- Ac3InS6 (space group Cmc21): DFT-HSE06 calculated E_g (direct) 3.46 eV
- wurtzite cadmium telluride (space group P63mc): HSE06+D3 calculated E_g (direct) 1.72 eV, calculated E_gap with SO coupling 1.42 eV, density 5.95 g/cc, formation energy with respect to competing phases 5 meV/atom [experiment: density = 5.9 g/cm³ (wurtzite, 300 K); CdTe (P63mc): band gap = 1.47 eV (film, UV-Vis absorption); CdTe (wurtzite, P63mc): band gap = 1.53 eV (nanostructure, micro-photoluminescence)]
- Na3SbO3 (space group I-43m): DFT-HSE06 calculated E_g (direct) 4.12 eV, calculated E_gap with SO coupling 4.03 eV, calculated smallest same-k valence-to-conduction gap with SOC 4.07 eV
- FrCeSe2 (space group R-3m): r2SCAN+rVV10 calculated E_g (direct) 0.93 eV, calculated E_gap with SO coupling 0.89 eV
- FrPu2Cl6 (space group C2/m): DFT-HSE06 calculated E_g (direct) 0.64 eV
- C6H6NNaO3S (space group P21/c): DFT-HSE06 calculated E_g (direct) 4.27 eV, calculated E_gap with SO coupling 4.13 eV
- C17H14BrNO4 (space group P-1): r2SCAN+rVV10 calculated E_g (direct) 3.22 eV
- CsH2PO2 (space group Pnma): DFT-HSE06 calculated E_g (direct) 6.84 eV
- chalcopyrite cadmium tin phosphide: HSEsol calculated E_g (direct) 1.20 eV [experiment: band gap = 1.17 eV (chalcopyrite, direct, lowest interband transition A)]
- Ba3Tc2O7 (space group I4/mmm): DFT-HSE06 calculated E_g (direct) 2.87 eV
- Ba3Ir2O9 (space group P63/mmc): DFT-HSE06 calculated E_g (direct) 2.17 eV
- TlOsO3 (space group R-3): r2SCAN+rVV10 calculated E_g (direct) 1.14 eV, calculated E_gap with SO coupling 0.81 eV
- Ce2N2Se (space group P-3m1): DFT-r2SCAN calculated E_g (direct) 1.15 eV
- alpha-strontium metatantalate: PBE+D3 calculated E_g (direct) 3.40 eV [experiment: band gap = 4.4 eV (orthorhombic)]
- Sr2PO3N (space group Pnma): GW (G₀W₀@r2SCAN) calculated E_g (direct) 6.26 eV, renormalisation factor Z at the valence-band maximum 0.80, renormalisation factor Z at the conduction-band minimum 0.86, calculated E_gap with SO coupling 6.25 eV, calculated smallest same-k valence-to-conduction gap with SOC 6.26 eV
- mixed-valence perovskite CsAuI3, geometry optimized at the r²SCAN+rVV10 level: r2SCANh calculated E_g (direct) 0.86 eV [experiment: band gap = 1.31 eV (mixed-valence double perovskite, direct)]
- KSrAsO4·8H2O (space group I41md): DFT-HSE06 calculated E_g (direct) 6.34 eV, calculated E_gap with SO coupling 6.34 eV
- SrCo3(P2O7)2 (space group P21/c): r2SCAN+U calculated E_g (direct) 3.62 eV
- BaEr2ZnO5 (space group Pnma): DFT-HSE06 (remark: 4f levels left out) calculated E_g (direct) 4.70 eV
- C16H12CuN8 (space group C2/c): DFT-HSE06 calculated E_g (direct) 3.94 eV
- AgSH (space group Aem2): DFT-HSE06 calculated E_g (direct) 2.78 eV, calculated E_gap with SO coupling 2.37 eV
- RuOCl4 (space group I4): DFT-HSE06 calculated E_g (direct) 2.07 eV
- Co(C2H8N2)(C2O4) (space group P-1): DFT-HSE06 calculated E_g (direct) 3.96 eV
- TlCuThSe3 (space group Cmcm): DFT-HSE06 calculated E_g (direct) 2.42 eV, calculated E_gap with SO coupling 2.23 eV, calculated smallest same-k valence-to-conduction gap with SOC 2.39 eV
- Sb2S3 (antimony trisulfide) (space group P21/m): r2SCAN+rVV10 calculated E_g (direct) 1.22 eV, calculated E_gap with SO coupling 1.04 eV [experiment: Sb2S3 (Pnma): smallest direct gap = 1.72 eV (single crystal, optical absorption); Sb2S3 (antimonite, Pnma): band gap = 1.7 eV]
- KBiCuBr6 (space group C2): r2SCAN+rVV10 calculated E_g (direct) 0.95 eV, calculated E_gap with SO coupling 0.85 eV
- Cs3LiCo2Br8 (space group P-3m1): DFT-HSE06 calculated E_g (direct) 4.10 eV
- RbBaCrH6 (space group F-43m): DFT-HSE06 calculated E_g (direct) 4.76 eV
- Na2FeAlO4 (space group P2/m): r2SCAN+U calculated E_g (direct) 2.10 eV
- Cs2PtSe16 (space group P-4b2): DFT-HSE06 calculated E_g (direct) 1.85 eV
- Rb3GaF6 (space group P-1): DFT-HSE06 calculated E_g (direct) 8.31 eV, calculated E_gap with SO coupling 8.17 eV
- RuMo2S4 (space group P-1): DFT-r2SCAN calculated E_g (direct) 0.68 eV